Calculated properties

Q: What does HSE06+D3(BJ) give for HfVS4 in C2/m (on the lattice of HfSnS4)?
A: The net spin moment is 0.17 Bohr magnetons per atom.

Q: What does r2SCAN give for monoclinic PtAu₂O₅ in C2/m (remark: the magnetic order is undecided)?
A: The net spin moment is 0.00 Bohr magnetons per atom.

Task: estimate the r²SCAN+U result for monoclinic Ca₂CeNbO₆ in Pc.
Answer: net spin moment 0.10 Bohr magnetons per atom

Q: What does r2SCAN give for monoclinic Ni₄Ir₂Pt₃ in C2/m?
A: The net spin moment is 0.65 Bohr magnetons per atom.

Task: estimate the r²SCAN+U+rVV10 result for triclinic Fe₂I₅Br in P1.
Answer: net spin moment 0.00 Bohr magnetons per atom

Q: What does r2SCAN give for orthorhombic Y₂TiCo₂ in Immm?
A: The net spin moment is 0.00 Bohr magnetons per atom.

Q: What does r2SCAN give for monoclinic Na₃NbF₇ in Cm?
A: The net spin moment is 0.09 Bohr magnetons per atom.

Task: estimate the r2SCAN result for orthorhombic CoPd₂Pt₅ in Fmmm.
Answer: net spin moment 0.53 Bohr magnetons per atom

Q: What does HISS give for half-Heusler ErNiBi?
A: The net spin moment is 1.00 Bohr magnetons per atom.

Task: estimate the r2SCAN result for orthorhombic ThCoGa₄ in Cmcm.
Answer: net spin moment 0.00 Bohr magnetons per atom

Q: What does r²SCAN+U give for orthorhombic MnPdO₄ in P2₁2₁2?
A: The net spin moment is 0.00 Bohr magnetons per atom.

Task: estimate the HSE12s result for fct CoPt.
Answer: net spin moment 1.29 Bohr magnetons per atom
In the lab, CoPt (P4/mmm) shows a net moment of 1.2 μB/atom.

Q: What does r2SCAN give for hexagonal Nb₆Mn₆BeSi₅ in P6̄2m?
A: The net spin moment is 0.00 Bohr magnetons per atom.

Q: What does HSE06 give for trigonal Cu₂FeAlO₄ in P3̄m1?
A: The net spin moment is 0.62 Bohr magnetons per atom.

Task: estimate the r2SCAN result for hexagonal Lu₂Th₃Sn₃B in P6₃/mcm.
Answer: net spin moment 0.00 Bohr magnetons per atom

Task: estimate the r²SCAN0 result for monoclinic Cs₂NiPdCoS₄ in C2/m.
Answer: net spin moment 0.11 Bohr magnetons per atom

Task: estimate the r²SCAN+U result for Cu3Ti3O8 in C2/m.
Answer: net spin moment 0.00 Bohr magnetons per atom

Task: estimate the rev-vdW-DF2 result for trigonal K₂PtC₂ in P3̄m1.
Answer: net spin moment 0.00 Bohr magnetons per atom

Task: estimate the revPBE+D3 result for Zr2Ga in I4/mcm.
Answer: net spin moment 0.00 Bohr magnetons per atom

Task: estimate the r2SCAN result for tetragonal Ta₈Pt₂C₇ in P4/mmm.
Answer: net spin moment 0.00 Bohr magnetons per atom

Task: estimate the r2SCAN result for orthorhombic Ti₅AuZn₆ in Immm.
Answer: net spin moment 0.08 Bohr magnetons per atom

Q: What does LAK give for cubic K₂RuBr₆ in Fm3̄m?
A: The net spin moment is 0.22 Bohr magnetons per atom.

Q: What does r²SCAN+U give for Ca3FeAlSi3O12 in Ia-3?
A: The net spin moment is 0.00 Bohr magnetons per atom.

Task: estimate the r2SCAN result for ScZr4N5 in I4/m.
Answer: net spin moment 0.00 Bohr magnetons per atom

Q: What does PBEsol give for orthorhombic Fe₇Ni in Cmmm ((001) in-plane biaxial strain of +1.2%)?
A: The net spin moment is 2.01 Bohr magnetons per atom.

Q: What does r2SCAN give for MgO2 in Pnnm?
A: The net spin moment is 0.00 Bohr magnetons per atom.

Task: estimate the r2SCAN result for Co9AgCu2 in P-1 (-1.5% biaxial strain in the (001) plane).
Answer: net spin moment 1.39 Bohr magnetons per atom

Task: estimate the r2SCAN result for monoclinic V₂Cr₄Al₃C₃ in C2/c.
Answer: net spin moment 0.00 Bohr magnetons per atom

Q: What does r2SCAN give for orthorhombic NbCr₂Si₆ in C222?
A: The net spin moment is 0.00 Bohr magnetons per atom.

Task: estimate the HSE06 result for trigonal Pt₂PdMn₃ in P3m1 (remark: not the ground state).
Answer: net spin moment 2.29 Bohr magnetons per atom

Task: estimate the r2SCAN result for monoclinic Ag₂CuInF₆ in P2₁/c.
Answer: net spin moment 0.02 Bohr magnetons per atom

Task: estimate the r2SCAN result for tetragonal CrFe₁₄Al in P4/mmm.
Answer: net spin moment 2.07 Bohr magnetons per atom